Calculated properties

## Zr6CO2 (space group P-31m)
DFT-r2SCAN results
G: 68.0 GPa
modulus of elasticity in tension: 180 GPa
lateral contraction ratio ν: 0.32
volumetric mass density: 6.71 g/cm3
modulus of hydrostatic compression: 166 GPa
universal elastic anisotropy index: 0.55

## AgPdMg$_4$ (space group P4/mmm)
DFT-r2SCAN results
lightness (L*): 86
CIE 1976 a* coordinate: -1
b*: -2
CIELAB chroma: 2

## wurtzite indium monoarsenide, -3% isotropic strain within the (0001) plane
DFT-PBEsol results
lowest zone-centre optic mode frequency (negative when imaginary): 38.06 1/cm
average κ$_L$ at room temperature: 17.56 W/mK
κ$_{lat}$ ⊥ c at room temperature: 15.87 W/mK
lattice thermal conductivity κ$_L$ along c at room temperature: 20.94 W/mK
mean phonon thermal conductivity κ$_{ph}$ at room temperature, excluding phonon-isotope scattering: 17.59 W/mK
experimental value: InAs (P63mc): thermal conductivity = 14 W/(m K) (nanostructure, 70 nm, along c, 295 K, 3-omega on suspended single nanowires)

## Ga$_2$Ag$_3$Ca (space group Cmmm)
DFT-r2SCAN results
plasma energy: 5.99 eV
Fermi velocity v$_F$ (rms): 8.77 ×10⁵ m/s
ρ$_0$ × λ: 13.2 ×10⁻¹⁶ Ω m²
minimum plasma frequency: 5.07 eV
max. plasma freq.: 6.44 eV
product of bulk resistivity and mean free path (ρ$_{0λ}$) along the optimal axis: 11.2 ×10⁻¹⁶ Ω m²

## Ga$_2$AgY (space group Cmcm)
DFT-r2SCAN results
interband imaginary permittivity ε″ at 3 eV: 15
interband imaginary permittivity ε″ at 5 eV: 6.7

## RbTbCdTe3 (space group Cmcm), at 300 K
r²SCAN+rVV10 results
phonon thermal conductivity in the a direction inside one 100 nm grain: 1.3 W/mK
lattice thermal conductivity along the b axis within a single 100 nm grain: 0.31 W/mK
single-grain lattice thermal conductivity κ$_l$ (c axis, 100 nm grain): 0.84 W/mK

## TiIn$_2$KCl$_6$ (space group P$\bar{1}$)
r²SCAN+U+rVV10 results
spontaneous magnetization: 0.041 T

## NbPd$_3$/AlGaN$_2$(0001) interface
DFT-r2SCAN results
specific interfacial energy: 1.43 J/m2

## SrCa2AsCl3 (space group P4/mmm)
r²SCAN+rVV10 results
computed minimum vertical gap between the valence and conduction bands: 1.79 eV

## C16H48Ge4Al2P2 (space group P-1)
r²SCAN+D3(BJ) results
computed lowest direct band-gap energy E$_{dir}$: 4.319 eV

## Pd$_2$BaAs$_2$ (space group P4/mmm), $\mathrm{V_{Ba}}^{0}$, Ba-rich conditions
DFT-r2SCAN results
formation energy E$_f$: 4.35 eV

## Sn$_3$MgBa$_2$ (space group Cm)
DFT-r2SCAN results
second-order elastic constant C$_{44}$: 20.0 GPa
second-order elastic constant C$_{55}$: 20.7 GPa
second-order elastic constant C$_{66}$: 29.3 GPa
second-order elastic constant C$_{15}$: -7.1 GPa
second-order elastic constant C$_{25}$: -6.3 GPa
second-order elastic constant C$_{35}$: -10.9 GPa